formula	symmetry	system	experimental value	method	remark	volume [Å³ per atom]
AlB2-type YB2	P6/mmm, no. 191	-	volume = 12.12 Å³/atom (diffraction)	PET-OMAD-S (machine-learned potential)	-	12
TlVHBr2	Cmcm	-	-	r2SCAN+U+rVV10	-	24
LiMgVF7	Imma	-	-	r2SCAN+U	-	13
HgMn3Te4	I-42m, no. 121	-	-	r2SCAN+rVV10	-	32
ThBe2Ge2	P4/nmm, no. 129	-	-	r2SCAN	-	16
PS4	P1	-	-	r2SCAN+D4	-	25
Li2CO3	P42mc, no. 105	-	Li2CO3 (C2/c): volume = 9.88 Å³/atom (diffraction)	r2SCAN	-	11
Si2Cl3F	Cm, no. 8	-	-	r2SCAN+rVV10	-	25
Cu4SnP10	R3m, no. 160	-	-	PBEsol	-	18
CuAuCdZn	P4/nmm, no. 129	-	-	r2SCAN	-	16
C3Si5	P-4m2, no. 115	-	-	PBEsol	-	12
B2 AgCd	-	at a pressure of 3 GPa	AgCd (Pm-3m) at ambient pressure: volume = 18.46 Å³/atom (diffraction)	PBE	-	19
blue gold (AuIn2)	-	-	volume = 22.91 Å³/atom (diffraction)	WC	-	24
Al3Cu	Pm-3m, no. 221	-	-	EAM (force field)	-	14
CaZn2Sb2	P-3m1, no. 164	-	volume = 25.50 Å³/atom (diffraction)	PET-MAD-S 1.6 (machine-learned potential)	-	25
AgNiF3	C2/m, no. 12	-	-	r2SCAN+U	-	13
Cs2KCrBr6	P21/c	-	-	PBE	-	37
PtNiGeSi	Pm, no. 6	-	-	PBE	-	15
PbHfF7	P1, no. 1	-	-	r2SCAN	-	15
Mg3BePo4	P-43m, no. 215	-	-	HSEsol	-	33
MgHf3N4	Pm-3m	-	-	r2SCAN	-	11
α′-Ag3In	Pm-3m	-0.5% biaxial strain in the (001) plane	unstrained Ag3In (Pm-3m): volume = 17.79 Å³/atom (diffraction)	PBEsol+D3(BJ)	doubtful: the k-mesh, or the interpolation on it, may be too coarse	17
Sr3Ta2NbO9	P-3m1, no. 164	-	-	PBEsol	-	13
rock-salt InN	Fm-3m	-	InN (P63mc): volume = 15.39 Å³/atom (diffraction)	PET-OMat-S (machine-learned potential)	-	13